r2SCAN predicts that MgRhPt₆ [P4/mmm, no. 123] (remark: metallic, and in good metals electrons carry most of the heat) has a ratio of bulk to shear moduli (K/G) of 2.65, a speed of longitudinal sound waves of 4.40 km s⁻¹, a transverse sound velocity of 2.20 km s⁻¹, a mean sound velocity vm of 2.47 km s⁻¹, a Debye characteristic temperature of 298 K and an amorphous limit of the lattice thermal conductivity of 0.80 W/(m·K).

HSE06 predicts that the (11-20) surface of Mg4PtPdGe2 [P-6m2] (10.9 Å film) has a vacuum work function of 4.20 eV.

r²SCAN+rVV10 gives C₂₁H₁₆O [P1̄, no. 2] a hull distance of 170 meV atom⁻¹, a cohesive energy Ec of 5.35 eV atom⁻¹ and a theoretical density of 1.34 g/cm^3.

r²SCAN+U gives CsFePdF₆ [P312, no. 149] an effective hole mass parallel to the ab plane of 10 m_0.

HSE06 gives zinc incorporated on the indium sublattice next to the indium vacancy in bixbyite In₂O₃ [Ia3̄, no. 206] (remark: the host may rearrange around Zn_In–v_In(+1); the host may rearrange around v_In(+1)) a binding energy for Zn_{In}× + V_{In}• ⇌ (Zn_{In}–V_{In})• (> 0 is attractive) of 1.30 eV.

PBEsol+DMFT predicts that LaRuCoAs2 [I-4m2] has a largest screened d-shell local moment in the paramagnetic phase of 0.151 Bohr magnetons, an instantaneous d-shell moment (maximum over sites) of 1.474 Bohr magnetons and a m*/m_band of 1.172.

HSE06 with spin–orbit coupling gives electrons in AgGa₂AsSe₂ [I4̄m2, no. 119] a largest ratio of power factor to scattering time at room temperature of 1.2 ×10¹⁰ W/(m K² s), a largest ratio of power factor to scattering time at 600 K of 3.4 ×10¹⁰ W/(m K² s) and a largest ratio of power factor to scattering time at 900 K of 7.1 ×10¹⁰ W/(m K² s).

r²SCAN+U+rVV10 gives γ-FeO(OH) [Cmc2₁, no. 36] (for T = 300 K) a median phonon group velocity (heat-carrying modes, κ_max direction) of 3.7 km s⁻¹ and a median phonon lifetime (heat-carrying modes, κ_max direction) of 14 ps.

r2SCAN predicts that a gold interstitial in melt-quenched amorphous La₄₀O₆₀ (mean value for the sites sampled) (remark: the same calculation in HSE06 failed its lab check; a learned potential made the glass) has a (3+/2+) charge transition level above the VBM of 0.91 eV, a (2+/+) charge transition level above the VBM of 0.42 eV, a (+/0) charge transition level above the VBM of 2.63 eV, a (0/−) charge transition level above the VBM of 1.00 eV, a (3+/+) charge transition level above the VBM of 0.67 eV and a (+/−) charge transition level above the VBM of 1.81 eV.

r²SCAN with HSE06's shift gives melt-quenched amorphous Te₆₆Ge₁₆As₉Si₉ (remark: a learned potential made the glass) a n at 1550 nm of 3.958.

r²SCAN+rVV10 gives Na₂MnHf₂Te₆ [C2/m, no. 12] an effective electron mass in the b direction of 0.38 m_0, an effective mass of electrons at an angle of 6° to the normal of the (100) plane of 0.74 m_0 and a conduction-band effective mass at 6° from the c axis of 2.5 m_0.

r2SCAN predicts that Fe₃RhPt₄ [Pmma, no. 51] has a Js of 1.19 T and a degree of spin polarisation at the Fermi energy of -16 %.

As measured, C19H17NO3 (P-1) has a volume of 9.63 Å³/atom (296 K, diffraction). r²SCAN+rVV10 predicts that C19H17NO3 [P-1] has a volume per atom of 9.1 A^3/atom.

HSE06 gives ZrZnGa₂ [P4/mmm, no. 123] (1.5 GPa) a min. optical phonon freq. at Γ (imag. as negative) of 130.5 cm-1.

PBEsol predicts that Sc₄AgAl₃ [Pmmm, no. 47] has a theoretical VBM–CBM gap of 0.00 eV.

r2SCAN predicts that SrAg₃Al₂ [Cmcm, no. 63] has a bulk resistivity times mean free path along the axis where the product is largest of 23.6 ×10⁻¹⁶ Ω m².